Calculated properties

CuMn2 (I4/mmm); DFT-r2SCAN; magnetization M 0.00 μ_B/atom
Cl9Cu2K3Pu (C2/m); r²SCAN+U+rVV10; magnetization M 0.27 μ_B/atom
Be2Br4S3Se3Sn3 (P2/m); DFT-r2SCAN; magnetization M 0.00 μ_B/atom
CdI2-type GeS2; optB86b-vdW; magnetization M 0.00 μ_B/atom
CuTi2Zn3 (Pmm2); DFT-r2SCAN; magnetization M 0.15 μ_B/atom
Ag6F5Se (C2/m); DFT-r2SCAN; magnetization M 0.00 μ_B/atom
C3Nb2Ti2 (R-3m); DFT-r2SCAN; magnetization M 0.00 μ_B/atom
Cr3Se8Ta (P6_3/mmc); DFT-r2SCAN; magnetization M 0.00 μ_B/atom
AgCrTe4 (P2/m); PBEsol+SOC (remark: not the ground state); magnetization M 0.46 μ_B/atom
Ba2NpRb3S6 (C2/m); r²SCAN+rVV10; magnetization M 0.00 μ_B/atom
CoCu6 (R-3); DFT-HSE06; magnetization M 0.29 μ_B/atom
NiAs-type SeTi; DFT-r2SCAN; magnetization M 0.00 μ_B/atom
CuMoS2 (P1); r²SCAN+rVV10; magnetization M 0.00 μ_B/atom
In2MnZnF6 (Fm-3m), -2% biaxial strain in the (110) plane; DFT-HSE06; magnetization M 0.50 μ_B/atom
TaTiCo2 (P4/mmm), 1 + 1 superlattice; DFT-PBEsol (remark: doubtful); magnetization M 0.48 μ_B/atom
K2Se2 (P-62m); r²SCAN+rVV10; magnetization M 0.00 μ_B/atom
F11OV3 (P1); r²SCAN+U+rVV10; magnetization M 0.00 μ_B/atom
AcCo2Si2 (I4/mmm); DFT-r2SCAN (remark: the magnetic order is undecided); magnetization M 0.00 μ_B/atom
MoPt7Rh4 (P-1); DFT-r2SCAN; magnetization M 0.00 μ_B/atom
Cu3F2O6Te2 (C2/m); r²SCAN+rVV10; magnetization M 0.00 μ_B/atom
AlFeNb6 (Pm-3); r²SCAN+rVV10; magnetization M 0.00 μ_B/atom
Zr5Co2In4 (Pbam); DFT-r2SCAN; magnetization M 0.00 μ_B/atom
C3CrTiW (P-6m2), ordered P-6m2 structure with 14% unlike-atom pairs; DFT-r2SCAN; magnetization M 0.11 μ_B/atom
Pd3Pt3Rh2 (Pmmm); DFT-r2SCAN; magnetization M 0.54 μ_B/atom
Bi3Pd2Sr3 (Cmcm); r²SCAN+rVV10; magnetization M 0.00 μ_B/atom
Cu2ZnB2O6 (P21/c); DFT-r2SCAN; magnetization M 0.00 μ_B/atom
HfTi2 (P6/mmm); revTPSS; magnetization M 0.00 μ_B/atom
CuFeO2 (P6_3/mmc), ↑↓↑↓ spin order; LDA (VWN); magnetization M 0.00 μ_B/atom [measured: CuFeO2 (delafossite, rhombohedral, R-3m): saturation moment per atom 1.25 μB (powder, in a saturating field, 8 K, pulsed-field magnetization)]
HfScSe5Y (C2); r²SCAN+rVV10; magnetization M 0.00 μ_B/atom
LaNNi2O5 (C2/m); r²SCAN+U (remark: the magnetic order is undecided); magnetization M 0.00 μ_B/atom
AlCoIrTi (F-43m), pressure: 12 GPa; r²SCAN+rVV10; magnetization M 0.25 μ_B/atom
Mn3Pt (Pm-3n); DFT-r2SCAN; magnetization M 2.96 μ_B/atom